Simulation summary

Task: estimate the HSE06 result for Cs2Au2BrCl5 (space group I4mm).
Answer: calculated smallest valence-to-conduction band separation at the same k-point 1.09 eV

Task: estimate the LDA result for θ-Al2Cu (space group I4/mcm).
Answer: calculated band gap 0.00 eV
In experiments on Al2Cu (I4/mcm), the band gap is 0 eV (Al2Cu type, a metal, no gap).

Q: What does PBEsol give for α-NiS (space group P6_3/mmc) (-1.6% [1-100] uniaxial strain)?
A: The cell volume per atom is 12.7 Å³ per atom.
Experiment gives unstrained NiS (P63/mmc) a volume of 13.60 Å³/atom (diffraction).

Task: estimate the PBE result for hexagonal ReB2 (at p = 12 GPa).
Answer: density of states within about 0.2 eV of the Fermi energy 0.211 states/eV per atom

Task: estimate the r2SCAN+U result for NaFeMo2O8 (space group C2/c).
Answer: maximum magnetic moment on an individual atom 4.02 μ_B, volume magnetization μ0M 0.00 T and energy by which FM order is favored over the best competing order -3 meV per magnetic atom

Task: estimate the phonons at Γ and the response to a field (r2SCAN) result for YHTe (space group P-6m2) (temperature: 300, bands: hse06, carriers: electrons, doping: 19).
Answer: static dielectric constant εs (AMSET input) 15.6 and polar phonon effective energy ħω_eff 40 meV

Task: estimate the GW (G₀W₀@PBE) result for α-MgCl2 (space group R-3m) (+1% biaxial strain in the (0001) plane).
Answer: calculated band gap 7.99 eV
Experimentally, unstrained MgCl2 (R-3m) has a band gap of 9.2 eV.

Q: What does r²SCAN give for LuScFeNi6 (space group R-3m)?
A: The density is 8.72 g/cm³, the decomposition energy (negative if stable) is 26 meV per atom, the energy of cohesion is 4.89 eV atom⁻¹ and the density of states at the Fermi level is 0.83 per eV per atom.

Q: What does r²SCAN give for NaCa2Fe3O9 (space group P-3c1)?
A: The cell volume per atom is 10.2 Å³ per atom.

Task: estimate the MACE-MPA-0 (machine-learned potential) result for ZnSnO3 (space group R32) (at p = 2.5 GPa).
Answer: cell volume per atom 11.7 Å³ per atom

Task: estimate the r²SCAN result for NbSeBr (space group P-1).
Answer: magnetization M 0.00 μ_B/atom

Q: What does optB86b-vdW give for PrOI (space group P4/nmm)?
A: The cell volume per atom is 25.7 Å³ per atom.
Experimentally, it has a volume of 25.49 Å³/atom (diffraction).

Task: estimate the r²SCAN result for NbMoCN (space group P3m1).
Answer: formation energy per atom -0.66 eV atom⁻¹

Q: What does PBEsol give for Pb4TeS3 (space group Pm-3m) (remark: doubtful: the cell and its end members may not have kept one structure)?
A: The formation energy referenced to the Fm-3m phases of PbTe and PbS is 72.15 meV per atom.

Task: estimate the r²SCAN result for MgAg2Cd (space group Fm-3m).
Answer: calculated band gap 0.00 eV

Q: What does r²SCAN give for CrSi2 (space group I4/mmm)?
A: The cell volume per atom is 11.6 Å³ per atom.
Experiment gives CrSi2 (P6422) a volume of 12.02 Å³/atom (diffraction).